Calculated properties

IrNb2S6 (C2/m) by r2SCAN+rVV10 -> field gradient Vzz (Nb) -8.48 ×10²¹ V/m², field gradient's asymmetry (Nb) 0.61, quadrupole coupling size (Nb) 65.6 MHz, highest NQR line (Nb) 10.6 MHz
Cr2Li3Te6U (C2/m) by r2SCAN+rVV10 -> magnetisation 0.35 T, spin polarisation at Fermi level 100 %
BeCrKTe3 (Cmcm) by r2SCAN+rVV10 -> states at the Fermi level 0.14 per eV per atom
Cl4Fe (Cmmm) by r2SCAN+U+rVV10 -> formation energy -0.7 eV per atom
Ba3B2Sn3O12 (P-62m), on the lattice of Ba3B2Ti3O12 by DFT (r2SCAN) -> lowest optical phonon at the zone centre (negative if imaginary) 50.03 cm⁻¹, mean electronic relative permittivity 3.505, long-wavelength refractive index (mean over directions) 1.872, birefringence (extraordinary less ordinary index) -0.022
AsCu3S3 (C2/c) by DFT (r2SCAN) -> mean Bader basin volume (Cu) 13.5 Å³, mean Bader basin volume (As) 18.0 Å³, mean Bader basin volume (S) 21.7 Å³
Cr2HoSi2 (I4/mmm) by DFT (r2SCAN) -> formation energy -0.6 eV per atom
HgPo (P3_121) by DFT (r2SCAN) -> elastic Debye temperature 96.83 K
Mn3Sn2 (R-3m) by DFT (r2SCAN) -> bulk modulus 48 GPa
Dy3NiAlS7 (P63), at 300 K by DFT (r2SCAN) -> lattice thermal conductivity 1.8 W/(m K), isotopically pure lattice thermal conductivity 1.8 W/(m K), lattice thermal conductivity in 100 nm grains 1.3 W/(m K), lattice thermal diffusivity 0.96 mm²/s, isochoric heat capacity 1.85 MJ/(m³ K), heat capacity weighted anharmonic linewidth percent of frequency 2.1
Cu5Sn (C2/m) by DFT (r2SCAN) (remark: metallic, and in good metals electrons carry most of the heat) -> bulk over shear modulus 3.68, longitudinal sound speed 4.50 km/s, transverse sound speed 2.01 km/s, mean sound speed 2.27 km/s, Debye temperature 286 K, minimum lattice thermal conductivity 0.85 W/(m K)
C19H13ClO (Pc) by r2SCAN+rVV10 -> field gradient Vzz (O) -17.2 ×10²¹ V/m², field gradient's asymmetry (O) 0.10, quadrupole coupling size (O) 10.6 MHz, highest NQR line (O) 3.18 MHz, field gradient Vzz (Cl) 34.0 ×10²¹ V/m², field gradient's asymmetry (Cl) 0.13
wurtzite AlN (P63mc) by hybrid DFT (HSE06) -> formation energy -1.5 eV per atom [measured: formation enthalpy = -311.1 kJ/mol (high-temperature oxide melt drop solution calorimetry)]
stannite Cu2HgSiTe4 (I-42m), Te 3d5/2 core level by hybrid DFT (HSE06) -> binding energy from the valence band top 569.67 eV
Cr6C (C2/m) by DFT (r2SCAN) -> largest atomic moment 2.47 μB, magnetisation 0.00 T, size of the spin polarisation at Fermi level 0.00 %
C3ScTa2 (Immm) by DFT (r2SCAN) -> states at the Fermi level 0.23 per eV per atom